First-principles data

Crystal & Symmetry & System & Method & Calculated energy band gap [eV] & lab value \\
\hline
C$_{7}$H$_{7}$BrN$_{2}$O & #2 & - & r2SCAN+rVV10 & 2.67 & - \\
LiLa$_{2}$PtO$_{6}$ & #14 & - & HSE06 & 0.88 & - \\
LuSb3O9 & P21/m & - & HSE06 & 3.33 & - \\
Al$_{5}$As$_{2}$PSe$_{3}$ & #25 & - & r2SCAN & 1.52 & - \\
FeNi3 & Pmmn & - & r2SCAN & 0.00 & - \\
Y$_{2}$CoCuAl$_{4}$ & #38 & - & r2SCAN & 0.00 & - \\
Rb$_{2}$Cu$_{2}$MnS$_{4}$ & #132 & - & HSE06 & 0.00 & - \\
SrAlI & R3m & - & HSE06 & 0.00 & - \\
Ag$_{2}$CdSiSTe$_{3}$ & #8 & - & revPBE0 & 1.79 & - \\
Mg$_{2}$Cd$_{3}$S$_{3}$Se$_{2}$ & #44 & uniaxial [001] strain of +1% & PBEsol0 & 2.88 & - \\
C$_{10}$H$_{7}$F$_{2}$N$_{3}$O & #2 & - & HSE06 & 4.23 & - \\
Sn$_{2}$ICl$_{3}$ & #12 & - & r2SCAN+rVV10 & 2.59 & - \\
perovskite NaOsO$_{3}$ & - & - & optB88-vdW & 0.08 & band gap 0.1 eV (extrapolated to 0 K, by optical conductivity) \\
In$_{2}$AlGaS$_{2}$Te$_{2}$ & #6 & - & HSE06 & 1.28 & - \\
KMn$_{3}$FeO$_{8}$ & #8 & - & HSE06 & 2.70 & - \\
C4H5N3S & P-1 & - & HSE03+SOC & 4.67 & - \\
(010)-oriented MgHg$_{2}$SSe$_{2}$ surface & #36 & 3.6-Å-thick slab & HSE12s & 2.42 & - \\
Co$_{3}$PtCu & #160 & 7.5 GPa & PBEsol+DMFT & 0.00 & - \\
GaAl$_{4}$P$_{2}$As$_{3}$ & #160 & - & vdW-DF2 & 1.54 & - \\
C$_{12}$H$_{22}$O$_{4}$Pb & #2 & - & HSE06 & 5.58 & - \\
FeSiO$_{3}$ & #61 & - & B3LYP & 3.66 & - \\
Tl$_{3}$BiSc$_{2}$S$_{6}$ & #12 & - & r2SCAN & 0.99 & - \\
Rb4NaCuO2Se & P4/mmm & - & HSE06 & 2.28 & - \\
LiSnP & #186 & in the unit cell of LiZnP & revTPSS & 0.00 & - \\
(100)-oriented RuCoNi surface & #12 & 20.9-Å-thick slab & PBEsol & 0.00 & - \\
Zr$_{4}$TiN$_{5}$ & #12 & - & r2SCAN & 0.00 & - \\
Cd2ZnBe7Te10 & P1 & - & HSE06 & 2.84 & - \\
Li$_{2}$SrS$_{2}$ & #164 & in the unit cell of Li$_{2}$SrSe$_{2}$ & GW (G0W0 from r2SCAN) & 5.10 & - \\
alpha-K$_{2}$Hg$_{3}$Sn$_{2}$S$_{8}$ & - & - & r2SCAN & 1.67 & band gap 2.4 eV (α, orthorhombic) \\
La$_{2}$MgSiO$_{6}$ & #148 & - & HSE06 & 5.58 & - \\
Ti$_{5}$In$_{2}$Bi & #139 & - & PBEsol & 0.00 & - \\
Ag$_{2}$NiF$_{5}$ & #55 & - & r2SCAN+U & 0.00 & - \\